Values from experiment

## YbCeSe3 (Cmcm, Z = 4, diffraction)
Lab-measured results
unit-cell volume: 519.6 Å³

## CsNdNb2O7 (Pmc21, 22 atoms per cell, powder, 295 K, synchrotron XRD)
Lab-measured results
unit-cell volume: 332.7 Å³

## PrCuAs2 (ZrCuSi2 type, P4/nmm, 8 atoms per cell, 10 K, neutron powder diffraction)
Lab-measured results
unit-cell volume: 159.5 Å³

## ThPb3 (L12, Pm-3m, 4 atoms per cell, 298 K, X-ray powder diffraction)
Lab-measured results
unit-cell volume: 114.5 Å³

## ScPd (Pm-3m, 2 atoms per cell, diffraction)
Lab-measured results
unit-cell volume: 35.38 Å³

## BaFe12O19 (magnetoplumbite, P63/mmc, Z = 2, powder, 298 K, XRD Rietveld)
Lab-measured results
unit-cell volume: 697.5 Å³

## SrPd2As2 (I4/mmm, Z = 2)
Lab-measured results
unit-cell volume: 195.5 Å³

## CoSi2 (Fm-3m, Z = 4, diffraction)
Lab-measured results
unit-cell volume: 154.4 Å³

## PrCd (CsCl type (B2), Pm-3m, Z = 1)
Lab-measured results
unit-cell volume: 56.18 Å³

## AsI3 (R-3, hexagonal axes, Z = 6, diffraction)
Lab-measured results
unit-cell volume: 964.7 Å³

## CoH6N2Cl2 (Imma, Z = 4, diffraction)
Lab-measured results
unit-cell volume: 473.3 Å³

## SiO2 (quartz, P3221, 9 atoms per cell, powder, natural mineral in iron ore, XRD Rietveld refinement)
Lab-measured results
unit-cell volume: 113 Å³

## YbVO4 (zircon, I41/amd, 24 atoms per cell)
Lab-measured results
unit-cell volume: 309.9 Å³

## Mn2CoGa (F-43m, 16 atoms per cell, polycrystal, powder XRD)
Lab-measured results
unit-cell volume: 203 Å³

## AlPO4 (P-43n, Z = 6, 295 K, diffraction)
Lab-measured results
unit-cell volume: 742.5 Å³

## CuBr (zincblende, F-43m, 8 atoms per cell)
Lab-measured results
unit-cell volume: 184.3 Å³

## Fe3SnC (perovskite, Pm-3m, Z = 1)
Lab-measured results
unit-cell volume: 57.51 Å³

## Cs2NaLuBr6 (Fm-3m, 40 atoms per cell)
Lab-measured results
unit-cell volume: 1416 Å³

## NdAlO3 (rhombohedral, R-3c, hexagonal axes, Z = 6, hexagonal cell)
Lab-measured results
unit-cell volume: 316.3 Å³

## H11C5SN3 (P21/c, 80 atoms per cell, 220 K, diffraction)
Lab-measured results
unit-cell volume: 769.3 Å³

## ZnS (cubic (c-ZnS), F-43m, 8 atoms per cell)
Lab-measured results
unit-cell volume: 158.4 Å³

## U2SbN2 (I4/mmm, Z = 2, diffraction)
Lab-measured results
unit-cell volume: 187 Å³

## C4H4NO2S (P-1, Z = 4, 143 K, diffraction)
Lab-measured results
unit-cell volume: 556.2 Å³

## C14H8CuN6O2 (P-1, 31 atoms per cell, 100 K, diffraction)
Lab-measured results
unit-cell volume: 324.1 Å³